Q: What does DFT-r2SCAN give for Y6FeIn2 in P-62m (remark: metallic, and in good metals electrons carry most of the heat)?
A: The bulk modulus divided by modulus of rigidity is 1.87, the longitudinal speed of sound is 4.16 km/s, the S-wave velocity VS is 2.33 km/s, the average speed of sound is 2.59 km/s, the θD is 253 K and the minimum lattice thermal conductivity is 0.53 W m-1 K-1.

Q: What does DFT-r2SCAN give for MgFeCoP2 in I-4m2?
A: The bulk modulus is 170 GPa.

Task: estimate the r2SCAN with HSE06 band edges result for the AlP (001)/TaB2 interface (remark: this method failed a lab check: a barrier's change between two contacts on one III–V crystal; this method failed a lab check: a barrier's change between two nitrides or other such compounds on Si or Ge).
Answer: electron injection barrier 0.552 eV and hole injection barrier 1.71 eV

Q: What does r2SCAN+rVV10 give for MgSnN in C2/m?
A: The Sn 5s PDOS at EF (states/eV/Sn atom) is 0.073, the Sn 5p PDOS at EF (states/eV/Sn atom) is 0.31 and the N 2p PDOS at EF (states/eV/N atom) is 0.10.

Task: estimate the DFT-r2SCAN result for V2Se(100) surface in C2/m (Se termination above V).
Answer: surface formation energy 0.95 J m⁻²

Q: What does GW (G0W0 from r2SCAN) give for Ba2NiWO6 in Fm-3m?
A: The theoretical direct gap Eg^dir is 4.02 eV, the theoretical SOC-corrected band gap is 3.96 eV, the spectral weight of the quasiparticle peak at the VBM is 0.68 and the quasiparticle renormalization factor Z at the CBM is 0.78.
Experimentally, it has a band gap of 3.2 eV (powder, UV-visible diffuse reflectance).

Q: What does DFT-HSE06 give for L12 Pt3Mg?
A: The D(E) averaged from about 0.2 eV below to about 0.2 eV above EF is 0.684 states/eV per atom and the average vF is 5.395 10⁵ m/s.

Q: What does r2SCAN+rVV10 give for tetragonal HgCdTe2 (100) [zincblende (110)] with a cubic Ca3SnO (110) overlayer?
A: The work of separation is 1.54 J m⁻², the shortest nearest-neighbour distance across the interface is 2.72 Å and the interfacial dipole is -2.13 eV.

Task: estimate the DFT-r2SCAN result for Ag2Au8Zn in C2/m.
Answer: DOS at the Fermi level 0.25 per eV per atom

Q: What does r2SCAN+D3(BJ) give for Li2CaBr4(110) surface in C2/m (12.1 Å film)?
A: The surface formation energy is 0.34 J m⁻².

Q: What does r2SCAN+rVV10 give for Sn substituting for Cu in orthorhombic CuGeO3 in Pmma (1 in 6) (remark: not the ground state; doubtful: the moment doesn't fit the electron count, so bands are partly filled on this k-mesh)?
A: The theoretical widest gap in the density of states around EF is 0.215 eV and the theoretical occupied-unoccupied gap is 0.000 eV.
As measured, undoped CuGeO3 (orthorhombic chain germanate, Pmma) has a band gap of 3.5 eV (optical absorption).

Q: What does DFT-r2SCAN give for NbNi6Al in P4/mmm?
A: The calculated density is 8.54 g/cm3, the energy above the convex hull of competing phases is -8 meV/atom, the atomisation energy per atom is 5.12 eV atom⁻¹ and the density of states at the Fermi level is 0.15 per eV per atom.

Task: estimate the HSE06 + SOC result for LaAgZnAs2 in P3m1.
Answer: carrier concentration n = p in the undoped material at 600 K 3.5e+16 per cm³ and carrier concentration n = p in the undoped material at 900 K 8.4e+17 per cm³

Task: estimate the DFT-PBEsol result for YZnIn in P-6m2.
Answer: volume 21.8 Å^3/atom

Q: What does r2SCAN+rVV10 give for FrK2H3 in P-3m1?
A: The energy separation between the two highest valence bands is 1.31 eV.

Q: What does r2SCAN+rVV10 with HSE06 band edges give for a Co_Cu center in Cu2GaAlTe4 in I-4 (site 2c at 0 0.5 0.25, in the growth that favours it most)?
A: The energy of formation for net charge +1 with the electron chemical potential at the VBM is 0.12 eV, the energy of formation for net charge 0 with the electron chemical potential at the VBM is 0.61 eV, the energy of formation for net charge -1 with the electron chemical potential at the VBM is 2.35 eV and the energy of formation for net charge -2 with the electron chemical potential at the VBM is 4.42 eV.